Crystal	Symmetry	System	Method	Remark	Result	measured
β-Mg₂Si	-	+1.5% [001] uniaxial strain	PBE	-	volume 21.7 Å³/atom	unstrained Mg2Si (Fm-3m): volume 21.34 Å³/atom (diffraction)
lithium aluminum hydride Li₅Al₆H₄	R3̄m	-	r2SCAN+rVV10	-	root-mean-square Fermi velocity 9.81 10⁵ m/s; lowest plasma frequency of any direction 0.37 eV; resistivity times mean free path 17.0 10⁻¹⁶ Ω m²; resistivity times mean free path, along the best axis 11.4 10⁻¹⁶ Ω m²; highest plasma frequency of any direction 6.94 eV; difference between the highest and the lowest plasma frequency 6.57 eV	-
niobium zirconium titanium nitride NbZrTi₂N₄	P4/mmm	-	TPSS	doubtful: it includes the strain energy of another functional's geometry	formation energy -1.55 eV/atom	-
barium lanthanum beryllium silicide BaLa₂Be₃Si₃	P6̄m2	-	r2SCAN+rVV10	-	net magnetic moment 0.04 μB/atom	-
Na2TcI6	P-31m	-	r2SCAN+rVV10	-	largest atomic moment 2.36 μB; magnetisation 0.00 T; lead of parallel spins over the best other order -13.1 meV per magnetic atom	-
Br1 I3 Tl2	P4/nmm	-	r2SCAN+rVV10	-	volume 40.2 Å³/atom	-
RhRu3	P-6m2	-	r2SCAN	-	volume 13.5 Å³/atom	-
Cs3 Sb2 Te3	R3	-	r2SCAN+rVV10	-	calculated band gap 1.64 eV	-
magnesium beryllium sulfide MgBeS₂	P3m1	-	r2SCANh	-	calculated least direct gap 4.52 eV; density 2.41 g/cm³	-
yttrium actinium telluride YAc₃Te₆	R3̄c	-	r2SCAN+D4	-	density 7.16 g/cm³; energy above competing phases 52 meV/atom	-
Ag1 Cu1 Ge1 Te3	Cc	-	r2SCAN+rVV10	-	volume 28.4 Å³/atom	-
sodium tin vanadium oxide NaSnVO₄	Imma	-	r2SCAN	-	largest atomic moment 1.53 μB; magnetisation 0.00 T; lead of parallel spins over the best other order -12 meV per magnetic atom	-
Nb1 O5 P1	C2/m	-	r2SCAN	-	density 3.64 g/cm³; energy above competing phases 40 meV/atom; cohesive energy 6.09 eV/atom	-
2H-Si	-	biaxially strained by -3% in the (101̄0) plane	WC	-	volume 19.5 Å³/atom	unstrained Si (Fd-3m): volume 20.02 Å³/atom (298 K, diffraction)
cerium titanium oxide CeTiO₄	I4₁/amd	-	the Bethe-Salpeter equation (on r2SCAN's bands)	-	binding energy of the lowest singlet exciton by the Bethe-Salpeter equation 0.639 eV; height of the first bright exciton above the lowest singlet 8 meV; total oscillator strength of the first bright exciton 1.63 per nm³; best-polarised oscillator strength of the first bright exciton 2.4 per nm³; height of the lowest singlet exciton above the lowest triplet 44.1 meV	-
yttrium telluride YTe₇	Pm3̄m	-	PBE	-	volume 32.9 Å³/atom	-
strontium magnesium antimonide SrMg₂Sb₂	P3̄m1	-	PBEsol	-	volume 29.7 Å³/atom	volume 29.96 Å³/atom (diffraction)
C2 Mg1 O6 Sr1	Pmc2₁	-	PBEsol	-	hole mass (harmonic mean over directions) 2.322 m_e	-
zinc-blende GaAs	-	-	PBEsol	-	hole mass (harmonic mean over directions) 0.060 m_e	hole mass 0.5 m_e (averaged)
yttrium oxide Y₂O₃	R3̄c	-	GLLB-SC	-	calculated smallest direct gap 8.342 eV	Y2O3 (Ia-3): band gap 5.6 eV (approximate value)
As center in Al₁₀Ga₂₆N₃₆	-	-	HSE06 with charge correction, and PBE+U band edges corrected to HSE06	-	level above the valence edge 0.7454 eV; luminescence energy 2.76 eV	-
barium silver selenide BaAg₂Se₂	I4₁/amd	-	HSE06	-	calculated band gap 2.80 eV	-
yttrium platinum hydride YPt₃H₄	P6₃/mmc	-	r2SCAN	-	formation energy -0.44 eV/atom	-
sodium calcium platinum phosphide NaCaPt₂P₂	P6̄m2	-	r2SCAN+rVV10	-	volume 19.6 Å³/atom	-